Computed values

Crystal; Symmetry; System; Method; Remark; Result; expt.
hexagonal Sc3AsTe3; P63/m, No. 176; -; r²SCAN+rVV10; -; "states at the Fermi level per eV per atom of its element (Sc 3d) 0.10; states at the Fermi level per eV per atom of its element (As 4s) 0.003; states at the Fermi level per eV per atom of its element (As 4p) 0.019; states at the Fermi level per eV per atom of its element (Te 5s) 0.00; states at the Fermi level per eV per atom of its element (Te 5p) 0.023"; -
tetragonal VMnPd2; P4/mmm, No. 123; -; DFT (r2SCAN); -; "states at the Fermi level per eV per atom of its element (V 3d) 1.54; states at the Fermi level per eV per atom of its element (Mn 3d) 0.23; states at the Fermi level per eV per atom of its element (Pd 4d) 0.29"; -
tetragonal BaSrCa2Sb2O; I4mm, No. 107; evaluated at temperature T = 600 K; r²SCAN+rVV10; -; "median speed (heat carriers along the worst direction) 1.8 km/s; median lifetime (heat carriers along the worst direction) 15 ps"; -
orthorhombic TaNb3Ni2; Fmm2, No. 42; -; DFT (r2SCAN); -; "plasma frequency 3.80 eV; rms Fermi velocity 2.81 ×10⁵ m/s; resistivity times mean free path 10.2 ×10⁻¹⁶ Ω m²; lowest plasma frequency 3.43 eV; highest plasma frequency 4.29 eV; resistivity times mean free path along best axis 8.45 ×10⁻¹⁶ Ω m²"; -
rhombohedral FeCrO3; R-3, No. 148; -; r²SCAN+U; -; electron effective mass 4.30 m_e; -
monoclinic KTl2LaBr6; P21/c, No. 14; -; r²SCAN+rVV10; -; "energy above hull 54 meV/atom; cohesive energy 3.54 eV/atom; density 4.92 g/cm³; formation energy with spin-orbit coupling -1.633 eV/atom"; -
tetragonal Y3Au2Ga; P4/mmm, No. 123; uniaxially strained by +0.75% along [100]; r²SCAN+SOC; -; volume 22.9 Å³/atom; -
monoclinic zirconia; -; migration of the Ga_Zr–Va_Zr pair, 5- charge state; hybrid DFT (HSE06); "The guest and the vacancy have formal charges of one sign, so they may repel, and be kept together only by the definition; this method missed its lab check"; migration barrier (along [0 1 0]) 2.56 eV; -
orthorhombic indium(I) selenide (In2Se); Pnnm, No. 58; -; r²SCAN+rVV10; -; theoretical band gap 0.00 eV; -
orthorhombic La3BiO4Br4; Pmm2, No. 25; -; r²SCAN+rVV10; -; bulk modulus 52 GPa; -
Zr (10-10)/monolayer WSi2N4; -; -; r²SCAN+rVV10; the sheet didn't stay whole; "unrelaxed work of separation 1.020 J/m²; spacing 2.59 Å; work function of the contact 3.842 eV; change of vacuum level on adding the sheet -0.609 eV"; -
rhombohedral Hf2AsTe2; R-3m, No. 166; -; r²SCAN+rVV10; -; "unscreened plasma energy of free electrons 3.78 eV; least unscreened plasma energy over polarisations 1.67 eV; lowest plasmon 18.34 eV; sunlight absorbed by an opaque piece 58 %; daylight through a 10 nm film 36 %; width of hyperbolic range 0.63 eV"; -
orthorhombic NH4CsF2; Pnma, No. 62; vacant H site (Va_H), 8d (0.17, 0.55, 0.44), μi fixed by the compound's decomposition products; r²SCAN with HSE06 band edges; -; "formation energy with Fermi level at valence band top (charge +1) -0.19 eV; formation energy with Fermi level at valence band top (charge 0) 2.75 eV; formation energy with Fermi level at valence band top (charge -1) 6.00 eV"; -
orthorhombic CaScGa; Pnma, No. 62; -; DFT (r2SCAN); -; "hole mass (along a) 0.98 m_e; hole mass (along b) 1.0 m_e; hole mass (along c) 1.7 m_e"; -
cubic indium phosphide; F-43m, No. 216; pair made of a Be-for-In substitution and a N-for-P substitution (Be_In–N_P); hybrid DFT (HSE06); -; "metastable transition level above valence band (+2/+1) 0.74 eV; metastable transition level below conduction band (+2/+1) 0.61 eV"; -
monoclinic TiTaO4; P21/c, No. 14; temperature: 300; Boltzmann equation in r²SCAN+U; -; "mean width of the phonons, as a share of their frequency, at 300 K by the Boltzmann equation in r2SCAN+U 2.09 %; share of the lattice thermal conductivity that is tunnelling between modes at 300 K by the Boltzmann equation in r2SCAN+U 4.34 %"; -
BIBO (bismuth triborate); -; -; vdW-DF2; -; "isotropic shear modulus 24.9 GPa; isotropic Young's modulus 64.2 GPa; isotropic Poisson's ratio 0.287; elastic constant C11 181 GPa; elastic constant C12 68.0 GPa; elastic constant C13 60.2 GPa"; -
triclinic BaSc2(SeO3)4; P-1, No. 2; -; DFT (r2SCAN); -; "field gradient Vzz (Ba) -9.08 ×10²¹ V/m²; field gradient's asymmetry (Ba) 0.74; quadrupole coupling size (Ba) 51.8 MHz; highest NQR line (Ba) 28.2 MHz"; -
Sr (111)/SrHfO3 (001) interface; -; -; r²SCAN+rVV10; -; spacing 1.55 Å; -
tetragonal Sc5Mg2Pd2In; P4/mbm, No. 127; -; DFT (r2SCAN); -; volume 22.4 Å³/atom; -
cubic W3Mo; Fm-3m, No. 225; -; DFT (r2SCAN); metallic, and in good metals electrons carry most of the heat; "electronic thermal conductivity by Wiedemann Franz at 300 K 120 W/(m K); bulk over shear modulus 2.07; longitudinal sound speed 5.47 km/s; transverse sound speed 2.97 km/s; mean sound speed 3.31 km/s; Debye temperature 392 K; minimum lattice thermal conductivity 1.0 W/(m K)"; -
tetragonal HfPt12Sn3; P4/mmm, No. 123; -; DFT (r2SCAN); -; "plasma frequency 2.00 eV; rms Fermi velocity 3.04 ×10⁵ m/s; resistivity times mean free path 39.9 ×10⁻¹⁶ Ω m²; lowest plasma frequency 1.72 eV; highest plasma frequency 2.12 eV; resistivity times mean free path along best axis 35.8 ×10⁻¹⁶ Ω m²"; -
rhombohedral calcium hexafluorosilicate (CaSiF6); R-3, No. 148; neutral O in an interstitial position (O_i), 32-atom supercell, referenced to the pure elements; DFT (PBEsol); -; formation energy 2.38 eV; -
tetragonal TaMoGa; I4mm, No. 107; -; DFT (r2SCAN); -; "field gradient Vzz (Ta) -13.4 ×10²¹ V/m²; field gradient's asymmetry (Ta) 0.00; quadrupole coupling size (Ta) 1025 MHz; highest NQR line (Ta) 220 MHz; field gradient Vzz (Mo) -9.11 ×10²¹ V/m²; field gradient's asymmetry (Mo) 0.00"; -
orthorhombic potassium tetrabromomercurate (K2HgBr4); Pbam, No. 55; -; r²SCAN+rVV10; -; "energy above hull 11 meV/atom; cohesive energy 2.59 eV/atom; density 4.34 g/cm³; formation energy with spin-orbit coupling -1.364 eV/atom"; K2HgBr4 (phase not stated): formation enthalpy -963.6 kJ/mol, or -1.427 eV/atom
cubic LaPd3 (111) grown on trigonal Mg4Ta2O9 (0001); -; -; r²SCAN+rVV10; this method failed a lab check: work of separation; work of separation 1.24 J/m²; -
ZrSnPtSe6; P3m1; +2% biaxial strain in the (0001) plane; rSCAN; -; theoretical band gap 0.20 eV; -
Rb2La2S3; R-3m; -; r²SCAN+rVV10; -; "barrier to sliding 0.11 meV/Å²; barrier to sliding, at the harder gap if there are two 0.11 meV/Å²"; -
monoclinic C12H8CdN4O2; P21/c, No. 14; -; r²SCAN+rVV10; -; formation energy -0.11 eV/atom; -
WC-type molybdenum phosphide; -; uniaxially strained by +1.6% along [1-100]; DFT (r2SCAN); -; volume 14.5 Å³/atom; unstrained MoP (P-6m2): volume 14.35 Å³/atom (diffraction)
amorphous Si66Zr25Al9 oxide; -; -; r²SCAN with HSE06's shift; a learned potential made the glass; "theoretical Tauc gap 5.962 eV; refractive index at 633 nm 1.660"; -
cubic Mg4B6O12Se; I-43m, No. 217; -; hybrid DFT (HSE06); -; theoretical band gap 6.82 eV; -